{"formula": "ZrSiO4 (I41/amd, 24 atoms per cell, diffraction)", "source": "lab-measured", "unit cell volume": "262.8 Å³, or 10.95 Å³ per atom"}
{"formula": "ZrB2 (C32, P6/mmm, 3 atoms per cell)", "source": "lab-measured", "unit cell volume": "31 Å³, or 10.33 Å³ per atom"}
{"formula": "HfIr3 (Pm-3m, 4 atoms per cell, diffraction)", "source": "lab-measured", "unit cell volume": "60.93 Å³, or 15.23 Å³ per atom"}
{"formula": "C8H8CoF4O8 (P-1, 29 atoms per cell, 293 K, diffraction)", "source": "lab-measured", "unit cell volume": "289.1 Å³, or 9.97 Å³ per atom"}
{"formula": "LaCrO3 (Pnma, 20 atoms per cell, 11 K, diffraction)", "source": "lab-measured", "unit cell volume": "233.6 Å³, or 11.68 Å³ per atom"}
{"formula": "Ba2YCu3O6 (tetragonal, P4/mmm, Z = 1, powder diffraction)", "source": "lab-measured", "unit cell volume": "175.8 Å³, or 14.65 Å³ per atom"}
{"formula": "La4MnSe6O (P63mc, Z = 2, diffraction)", "source": "lab-measured", "unit cell volume": "583.4 Å³, or 24.31 Å³ per atom"}
{"formula": "CoNiSn (P63/mmc, 6 atoms per cell, diffraction)", "source": "lab-measured", "unit cell volume": "76.56 Å³, or 12.76 Å³ per atom"}
{"formula": "Nd2Zn17 (R-3m, hexagonal axes, Z = 3, diffraction)", "source": "lab-measured", "unit cell volume": "938.6 Å³, or 16.47 Å³ per atom"}
{"formula": "Mn2P2H7NO10 (P212121, Z = 4, diffraction)", "source": "lab-measured", "unit cell volume": "865 Å³, or 9.83 Å³ per atom"}
{"formula": "BaH15C6P3O13 (P-1, 76 atoms per cell, 293 K, diffraction)", "source": "lab-measured", "unit cell volume": "783.8 Å³, or 10.31 Å³ per atom"}
{"formula": "ZnPH3C4N2O3 (P21/c, Z = 4, 293 K, diffraction)", "source": "lab-measured", "unit cell volume": "618.6 Å³, or 11.05 Å³ per atom"}
{"formula": "Ca4As7Ir8 (P21/m, 38 atoms per cell, diffraction)", "source": "lab-measured", "unit cell volume": "704.8 Å³, or 18.55 Å³ per atom"}
{"formula": "C5H7ON2Cl3 (P21/c, Z = 4, 153 K, diffraction)", "source": "lab-measured", "unit cell volume": "886.6 Å³, or 12.31 Å³ per atom"}
{"formula": "Lu2S3 (ε, Al2O3 structure, R-3c, hexagonal axes, Z = 6)", "source": "lab-measured", "unit cell volume": "710.6 Å³, or 23.69 Å³ per atom"}
{"formula": "NdAlGe (tetragonal LaPtSi type, I41md, Z = 4, 20 K, neutron powder diffraction)", "source": "lab-measured", "unit cell volume": "260.8 Å³, or 21.73 Å³ per atom"}
{"formula": "GaSb (F-43m, Z = 4, 298 K)", "source": "lab-measured", "unit cell volume": "226.4 Å³, or 28.30 Å³ per atom"}
{"formula": "PbWO4 (I41/a, Z = 4, diffraction)", "source": "lab-measured", "unit cell volume": "357.8 Å³, or 14.91 Å³ per atom"}
{"formula": "Mo3Os (A15, Pm-3n, 8 atoms per cell)", "source": "lab-measured", "unit cell volume": "123 Å³, or 15.37 Å³ per atom"}
{"formula": "SrLiH3 (Pm-3m, 5 atoms per cell)", "source": "lab-measured", "unit cell volume": "56.31 Å³, or 11.26 Å³ per atom"}
{"formula": "C6H19PO7N4 (P21, Z = 2, 130 K, diffraction)", "source": "lab-measured", "unit cell volume": "618 Å³, or 8.35 Å³ per atom"}
{"formula": "Mn2O3 (I213, Z = 16, diffraction)", "source": "lab-measured", "unit cell volume": "833.2 Å³, or 10.42 Å³ per atom"}
{"formula": "TiN (Fm-3m, 8 atoms per cell)", "source": "lab-measured", "unit cell volume": "76.71 Å³, or 9.59 Å³ per atom"}
{"formula": "Ca2B4Rh5 (Fmmm, Z = 4, diffraction)", "source": "lab-measured", "unit cell volume": "595.9 Å³, or 13.54 Å³ per atom"}
{"formula": "GaMo4Se8 (R3m, hexagonal axes, Z = 3, 45 K, diffraction)", "source": "lab-measured", "unit cell volume": "787.5 Å³, or 20.19 Å³ per atom"}
{"formula": "KNi2Se2 (I4/mmm, 10 atoms per cell, 300 K, diffraction)", "source": "lab-measured", "unit cell volume": "204.9 Å³, or 20.49 Å³ per atom"}
{"formula": "TaRuSi (orthorhombic TiFeSi type, Ima2, 36 atoms per cell, 300 K, powder XRD)", "source": "lab-measured", "unit cell volume": "527.3 Å³, or 14.65 Å³ per atom"}
{"formula": "Co3O4 (Fd-3m, 56 atoms per cell, 296 K, diffraction)", "source": "lab-measured", "unit cell volume": "528.2 Å³, or 9.43 Å³ per atom"}
{"formula": "YH3 (HoH3 type, P-3c1, Z = 6)", "source": "lab-measured", "unit cell volume": "231.4 Å³, or 9.64 Å³ per atom"}
{"formula": "AlAs (F-43m, 8 atoms per cell, diffraction)", "source": "lab-measured", "unit cell volume": "181.4 Å³, or 22.67 Å³ per atom"}
{"formula": "Rb2UPd3Se6 (Fmmm, 96 atoms per cell, 100 K, diffraction)", "source": "lab-measured", "unit cell volume": "2598 Å³, or 27.06 Å³ per atom"}
{"formula": "BaGe5 (Imma, Z = 4, 293 K, diffraction)", "source": "lab-measured", "unit cell volume": "557.7 Å³, or 23.24 Å³ per atom"}